Q: What does r2SCAN give for CaLa<sub>2</sub>Te<sub>4</sub> (I-42d)?
A: The atomic volume is 32.6 A^3/atom.

Task: estimate the r2SCAN result for the (0001) facet of Hf<sub>3</sub>Pb<sub>2</sub>C<sub>2</sub> (R-3m).
Answer: E<sub>vac</sub> − E<sub>F</sub> 4.82 eV

Q: What does r2SCAN give for ScZn2Ga3 (Cmmm)?
A: The modulus of the zinc nuclear quadrupole coupling e²Qq/h is 2.25 MHz and the highest NQR transition frequency for Zn is 0.652 MHz.

Task: estimate the HSE06 + spin-orbit coupling result for Sr2ZnSbP (P21/m).
Answer: thermopower S (undoped, T = 600 K) 380 μV K⁻¹ and thermopower S (undoped, T = 900 K) 264 μV K⁻¹

Task: estimate the r2SCAN+rVV10 result for La<sub>4</sub>Bi<sub>2</sub>AsN<sub>2</sub> (C2/m).
Answer: ω<sub>p</sub> 2.08 eV, Fermi-surface rms average of v<sub>F</sub> 4.11 ×10⁵ m/s, figure of merit ρ<sub>0λ</sub> 54.9 ×10⁻¹⁶ Ω m², ħω_p,min 0.64 eV, largest intraband plasma frequency 3.23 eV and ρ<sub>0λ</sub> along the best axis 28.5 ×10⁻¹⁶ Ω m²

Q: What does HSE06+D3(BJ) give for C5H7N11O6 (P-1) (at 0.5 GPa)?
A: The calculated E<sub>g</sub> (direct) is 3.057 eV.

Q: What does r2SCAN give for Heusler Cu<sub>2</sub>TiIn (Fm-3m)?
A: The 3d-projected electron count per Cu site in the occupied bands is 9.7, the barycentre of the filled part of the Cu 3d band referenced to the Fermi energy is -3.79 eV, the 3d-projected electron count per Ti site in the occupied bands is 3.0, the barycentre of the filled part of the Ti 3d band referenced to the Fermi energy is -2.08 eV, the 5s-projected electron count per In site in the occupied bands is 1.2 and the barycentre of the filled part of the In 5s band referenced to the Fermi energy is -7.09 eV.

Q: What does r2SCAN give for epsilon-FeSi?
A: The average on-site IFC (Fe) is 231 N/m and the average on-site IFC (Si) is 187 N/m.

Task: estimate the r2SCAN+rVV10 result for C3H6MnN4O4 (Pca21).
Answer: effective mass of electrons 5.70 m0

Task: estimate the r2SCAN result for Hf4PtZn3 (Pmm2).
Answer: ρλ along the worst axis 47.5 ×10⁻¹⁶ Ω m²

Q: What does r2SCAN give for YScO2(O2) (Cm)?
A: The K/μ is 2.30, the longitudinal speed of sound is 7.62 km s⁻¹, the transverse wave speed c<sub>T</sub> is 4.00 km s⁻¹, the v<sub>m</sub> is 4.47 km s⁻¹, the Debye temperature is 586 K and the minimum lattice thermal conductivity κ<sub>min</sub> is 1.7 W m-1 K-1.

Task: estimate the r2SCAN shifted to the HSE06 gap result for Pr<sub>3</sub>OsO<sub>7</sub> (Cmcm) (remark: 4f levels left out).
Answer: calculated absorption onset energy minus bandgap 0.17 eV, direct optical absorption onset E<sub>onset</sub> at 10 μm⁻¹ 2.91 eV, direct absorption coefficient at 589 nm 0.00 per μm and theoretical maximum power conversion efficiency of a 0.5 μm thick solar cell from direct absorption 8.8 %

Task: estimate the HSEsol result for M'-YTaO4 (P2/c).
Answer: calculated smallest valence-to-conduction band separation at the same k-point 6.14 eV
In the lab, YTaO4 (C2/c) shows an optical gap of 5.0 eV (single crystal, absorption edge from Tauc plots of polarized transmittance).

Q: What does r2SCAN with HSE06 band edges give for Mn on Nb's site in scheelite LuNbO4 (I41/a) (remark: further charges may be stable)?
A: The emission linewidth at 300 K for hole capture by the -1 charge state is 0.69 eV.

Q: What does r2SCAN give for Rb2PtClF3 (Amm2)?
A: The atomic volume is 22.5 A^3/atom.

Q: What does DD-RSH-CAM give for F incorporated on the Te sublattice in 2H-MoTe<sub>2</sub>?
A: The zero-phonon transition energy for electron capture by the q = +1 defect is 0.74 eV, the reorganisation energy λ for electron capture by a centre of charge +1 is 0.28 eV, the average phonon energy ⟨ħω⟩ for electron trapping at a defect of charge +1 is 12 meV, the S (Huang–Rhys, lower bound) for e⁻ capture at q = +1 is 22.4, the classical barrier for electron capture by multiphonon emission at a center of charge +1 is 0.19 eV and the emission peak energy for radiative electron capture in charge state +1 is 0.46 eV.